Calculated properties

1. BaCuSF (space group P4/nmm): DFT (PBEsol) c13 54.13 GPa, c33 99.70 GPa, c44 39.83 GPa, νH 0.299, vL (polycrystal) 4.449 km/s, polycrystalline transverse sound velocity 2.380 km/s
2. GeZrO4 (space group R-3m, rhombohedral): DFT (PBEsol) c13 207.7 GPa, c33 211.6 GPa, c44 183.9 GPa, νH 0.368, vL (polycrystal) 6.967 km/s, polycrystalline transverse sound velocity 3.185 km/s
3. MgHgS2 (space group P-4m2), -3% uniaxial strain along [001]: DFT (PBEsol) c13 52.48 GPa, c33 59.46 GPa, c44 23.72 GPa, E_strained − E_unstrained 1.483 meV atom⁻¹, νH 0.373, vL (polycrystal) 3.978 km/s
4. TaHfC2 (space group P-3m1): DFT-LDA c13 130.1 GPa, c33 710.7 GPa, c44 129.5 GPa, νH 0.245, vL (polycrystal) 6.202 km/s, polycrystalline transverse sound velocity 3.606 km/s
5. Ti2CAs (space group R-3m, rhombohedral): DFT (PBEsol) c13 139.2 GPa, c33 211.6 GPa, c44 96.01 GPa, ħω_p (directional average) 4.404 eV, unscreened plasma energy in the basal plane 4.920 eV, ħω_p,c 3.125 eV
6. hcp Mg: DFT (PBEsol) c13 21.66 GPa, c33 69.37 GPa, c44 19.08 GPa, νH 0.276, vL (polycrystal) 6.007 km/s, polycrystalline transverse sound velocity 3.344 km/s; vs observed: C13 = 21.8 GPa (hexagonal, single crystal, 298 K), C33 = 61.7 GPa (hexagonal, single crystal, 293 K, ultrasonic), C44 = 16.39 GPa (single crystal, 298 K, adiabatic, ultrasonic pulse), Poisson's ratio = 0.29 (hcp, polycrystal), longitudinal speed of sound = 5.8 km/s, transverse speed of sound = 3050 m/s (298 K, annealed)
7. hexagonal MgB2: r2SCAN meta-GGA c13 37.49 GPa, c33 276.1 GPa, ħω_p (directional average) 7.094 eV, unscreened plasma energy in the basal plane 7.213 eV, ħω_p,c 6.849 eV, direction-averaged ρλ 9.324 10⁻¹⁶ Ω m²; vs observed: plasma energy = 6.3 eV (in the basal plane, 295 K, ellipsometry and reflectivity), plasma energy = 6.3 eV (roughly, along c, from the spectral weight below 1.7 eV, at room temperature, by ellipsometry and reflectivity, on a single crystal)
8. InBN2 (space group P-4m2, tetragonal): DFT (PBEsol) c13 155.3 GPa, c33 428.8 GPa, c44 118.6 GPa, νH 0.279, vL (polycrystal) 7.591 km/s, polycrystalline transverse sound velocity 4.202 km/s